Calculated properties

r2SCAN gives Hf6Sn2B in P-62m a ΔHf of -0.45 eV atom⁻¹.

r2SCAN predicts that BaAg2SnGe in I4mm has a ΔHf of -0.39 eV atom⁻¹.

rev-vdW-DF2 gives orthorhombic dichromium phosphide in Pnma, No. 62 (remark: doubtful: it includes the strain energy of another functional's geometry) a ΔHf of -0.36 eV atom⁻¹.

r2SCAN+U gives orthorhombic Y2MnGe4O12 in Cmme, No. 67 a ΔHf of -2.53 eV atom⁻¹.

HSE06, corrected for spin-orbit coupling predicts that AsI3 in R-3 has a ΔHf of -0.21 eV atom⁻¹. When it is measured, the formation enthalpy is -58 kJ/mol (298 K).

r2SCAN gives orthorhombic MnRuSi2 in Pmma, No. 51 a ΔHf of -0.39 eV atom⁻¹.

r2SCAN gives orthorhombic ScZnGa6 in Cmmm, No. 65 a ΔHf of -0.14 eV atom⁻¹.

PET-OMat-S (machine-learned potential) predicts that MnFe2Si in P4/mmm has a ΔHf of -0.28 eV atom⁻¹.

r2SCAN gives triclinic Mn2Al13 in P-1, No. 2 a ΔHf of -0.06 eV atom⁻¹.

r2SCAN+rVV10 predicts that Cu2CdSiSe4 in I-42m has a ΔHf of -0.46 eV atom⁻¹.

rev-vdW-DF2 predicts that titanite-type CaSi2O5 has a ΔHf of -3.02 eV atom⁻¹. In experiments on CaSi2O5 (P-1), the formation enthalpy is -2483 kJ/mol (by high-temperature oxide melt calorimetry).

r2SCAN gives trigonal CaZnSbH in P3m1, No. 156 a ΔHf of -0.65 eV atom⁻¹.